First-principles data

Compound  Space group  System  Theory  Remark  Result  measured
Fe3MnGe6  P-4c2, No. 116  double counting: fixed, bands: r2scan, kelvin: 600  r2SCAN+DMFT at 600 K with a fixed double counting  -  resistivity change with the assumed scattering rate scaled by 0.1 42 %; electronic thermal conductivity κe in the paramagnetic state at 600 K from DMFT 1.9 W/m-K  -
P63/mmc Ti2AlC(0001) on Fm-3m Cs2PtCl6(100), fit 2  -  -  r2SCAN+rVV10  this method failed a lab check: work of separation  ideal work of separation (W_sep) 0.807 J/m²  -
In4N3P  P-43m, No. 215  -  AM05  -  V/N 18.1 Å3/atom  -
diamond-cubic Ge  Fd-3m, No. 227  H–Sb complex (H_i–Sb_Ge)  DFT-HSE06  -  binding energy of the complex (isolated defects minus complex) for (Sb_Ge–H_i)^{×} formed from Sb_Ge^{•} + H_i′ 0.85 eV  -
Cs2GeTe4  Pnma, No. 62  -  DFT-r2SCAN  -  volumetric mass density 4.84 g/cm3; signed distance to the hull of all other phases (positive above) 8 meV atom⁻¹; cohesive energy Ec 2.77 eV/atom  Cs2GeTe4 (orthorhombic): density 5.06 g/cm³ (single crystal, X-ray density from lattice parameters)
GaSr3N3  R3m, No. 160  -  r2SCAN with spin–orbit coupling  -  spin-splitting energy ΔE (VB) 15 meV; spin splitting of the conduction band 0.00 meV  -
tetragonal zircon VBiO4  -  -  rev-vdW-DF2  -  V/N 14.5 Å3/atom  volume 14.63 Å³/atom (diffraction)
NaDy(SO4)2·H2O  P3_121, No. 152  -  DFT-HSE06  4f levels left out  calculated band gap 7.87 eV  -
monoclinic HfO2  -  Mg–Mg complex (MgHf–MgHf)  DFT-r2SCAN  the host may rearrange around Mg_Hf–Mg_Hf(+1); a lower state of Mg_Hf–Mg_Hf(+1) may be missing; the host may rearrange around Mg_Hf–Mg_Hf(0)  ε(+/0) − Ev -0.53 eV  -
Mo2SeS3  Pnma, No. 62  H interstitial defect (H_i)  r2SCAN+rVV10, against HSE06's band edges  -  donor level below the CBM 0.43 eV; energy of the defect's acceptor level (E_VBM = 0) 1.12 eV; ionization energy of the deepest defect level, measured from the nearer band edge 0.43 eV; defect formation energy of interstitial hydrogen in the +1 charge state for EF at the top of the valence band 1.25 eV  -
PtLa6Se5  C2/m, No. 12  -  r2SCAN+rVV10  -  width of the hyperbolic frequency range 0.00 eV; average interband contribution to Im(ε) in the 800–2500 nm range 29  -
AuRb7O2I2  Imm2, No. 44  -  r2SCAN+rVV10  -  V/N 38.9 Å3/atom  -
AlHfMo3O8  P63mc  -  r2SCAN+U  -  V/N 12.0 Å3/atom  -
CaY2Se4  Imma  -  r2SCAN+rVV10  -  first-neighbor distance r(Y–Se) 2.82 Å; first-neighbor distance r(Ca–Se) 2.90 Å  -
InScMnBr6  P312, No. 149  -  DFT-HSE06  -  largest absolute integrated magnetization in any Mn atomic sphere 4.55 μ_B  -
In3CuNa4O8  C2/m, No. 12  -  DFT-r2SCAN  -  E above hull 55 meV atom⁻¹; cohesive energy Ec 4.03 eV/atom; volumetric mass density 5.39 g/cm3  -